PdSiS₄ (No. 2)
functional: r²SCAN+D3(BJ)
lattice constant a: 3.361 Å
b: 5.864 Å
lattice parameter c: 5.948 Å
mass density: 3.940 g/cc
⟨dNN⟩: 2.305 Å
mean nearest-neighbour (NN) distance of silicon for a coordination number of 6: 2.307 Å

Ir₂RhSe₈ (No. 2)
functional: DFT (r2SCAN)
remark: doubtful: a label or description may not fit the structure that was computed
lattice constant a: 6.014 Å
b: 6.016 Å

CuIn2AsTe2 (I-4m2)
functional: DFT (r2SCAN)
lattice constant a: 4.383 Å
lattice parameter c: 18.57 Å
mass density: 5.803 g/cc
⟨dNN⟩: 2.620 Å

RhPdNi2Ge2 (P4mm)
functional: DFT (r2SCAN)
lattice constant a: 3.559 Å
lattice parameter c: 6.237 Å
mass density: 9.922 g/cc
⟨dNN⟩: 2.391 Å

NaCl-type hafnium carbide
functional: DFT (PBEsol)
lattice constant a: 4.607 Å
measured: a = 4.641 Å

zirconium germanate (No. 65)
functional: hybrid DFT (HSE06)
lattice constant a: 6.505 Å
b: 6.665 Å
lattice parameter c: 3.059 Å
mass density: 5.706 g/cc
⟨dNN⟩: 1.933 Å
minimum distance from Ge to its nearest neighbors: 1.877 Å

PtPd₁₂In₃ (No. 123)
functional: DFT (r2SCAN)
lattice constant a: 3.970 Å
lattice parameter c: 15.94 Å

NaSc(SeO₃)₂ (No. 62)
functional: r²SCAN+rVV10
lattice constant a: 12.641 Å
b: 5.480 Å
lattice parameter c: 8.083 Å
measured: a = 12.807, b = 5.465, c = 8.141 Å (298 K, diffraction, on the paper's own axes)

TaNbWMo (No. 35), Mn-for-Ta substitution, 1 in 9
functional: DFT (r2SCAN)
lattice constant a: 3.211 Å
b: 4.558 Å
lattice parameter c: 9.042 Å
⟨dNN⟩ (dopant site, 8-fold coordination): 2.719 Å
volume change per atom: -1.053 %

Ga₆P₅As (No. 115), Se-for-P substitution (site 3 of 3), 1 in 20
functional: DFT (r2SCAN)
lattice constant a: 3.900 Å
lattice parameter c: 16.40 Å
⟨dNN⟩ (dopant site, 4-fold coordination): 2.531 Å
volume change per atom: 0.772 %

C14 YOs₂
functional: rVV10
lattice constant a: 5.367 Å
lattice parameter c: 8.940 Å
measured: a = 5.307, c = 8.786 Å (MgZn2 type (C14))

MnNi₁₀ (No. 12), +1.2% uniaxial strain along [010]
functional: DFT (PBEsol)
lattice constant a: 12.50 Å
b: 3.521 Å
lattice parameter c: 5.477 Å
mass density: 9.166 g/cc
⟨dNN⟩: 2.436 Å
minimum distance from Mn to its nearest neighbors: 2.451 Å